Computed values

- (11-20)-oriented BaPdAgZn surface (space group R3m), 11.2 Å thick: r2SCAN electron work function 3.03 eV
- Sr2Ca2Pd3 (space group C2/m): r2SCAN stiffness matrix element C46 0.0 GPa
- CaNiPb (space group P4/nmm): PET-OMat-S (machine-learned potential) wavenumber of the lowest-lying optical phonon at the Brillouin zone centre (negative if imaginary) 15.56 cm⁻¹
- scandium oxide chloride (space group Pmmn): QSGW theoretical band gap 8.29 eV
- Y5In3S (space group P6_3/mcm): r2SCAN μ0M 0.042 T, DOS spin polarization at EF -28 %
- Rb4UNp3S8 (space group R-3m): r²SCAN+rVV10 net spin moment 0.00 μ_B/atom
- magnesium germanium nitride (space group I-42d): B3PW91 theoretical band gap 4.31 eV; vs measured: MgGeN2 (Pna21): band gap = 4.28 eV (film, optical transmittance)
- dicesium plutonyl tetrachloride (space group C2/m): r²SCAN+rVV10 Cs RMS displacement per axis at 298 K 0.166 Å, Pu RMS displacement per axis at 298 K 0.137 Å, O RMS displacement per axis at 298 K 0.190 Å, Cl RMS displacement per axis at 298 K 0.171 Å
- NiMn2Te6 (space group P-31m): r²SCAN+rVV10 net magnetic moment of the monolayer 6.47 μB per formula unit, monolayer thickness t (top to bottom atomic plane) 3.06 Å, layer strain upon isolation from the bulk -4.0 %, bulk interlayer spacing 5.75 Å, minimum interatomic separation between neighbouring layers 3.62 Å
- LaCuSi (space group P6_3/mmc), CB electrons: HSE06+SOC peak thermoelectric power factor per relaxation time at 600 K 10 ×10¹⁰ W/(m K² s), peak thermoelectric power factor per relaxation time at 900 K 19 ×10¹⁰ W/(m K² s)
- HfN(100) (Fm-3m)/Te(10-10) (P3_121) stack: r²SCAN+rVV10 (remark: this method failed a lab check: work of separation) work of separation 1.88 J m-2
- Nb3S4 (space group P63/m), Fe substituting for Nb, 8.33% Fe: r2SCAN DOS within ~0.4 eV of EF 0.377 states/eV per atom, spin polarisation of the electronic states near the Fermi level -0.45 %, total magnetic moment per cell 2.596 μB, maximum atom-resolved spin moment 3.027 μB
- ZrPtSi (space group Pnma): r2SCAN Zr RMS displacement per axis at 0 K 0.033 Å, Pt RMS displacement per axis at 0 K 0.029 Å, Si RMS displacement per axis at 0 K 0.045 Å
- HfTaRu2 (space group P4/mmm): r2SCAN V/N 16.3 Å³ per atom
- TlSmGeS4 (space group P21/m): r²SCAN+rVV10 shifted to the HSE06 gap b-axis refractive index at 589 nm 2.56, n (λ = 589 nm, E at 37° to a) 2.57, index of refraction at 589 nm for light polarized 19° from the c-axis 2.66
- Zn4MnTe5 (space group P3m1): HSE06 theoretical Eg (direct) 2.30 eV, theoretical band gap including spin-orbit coupling 2.15 eV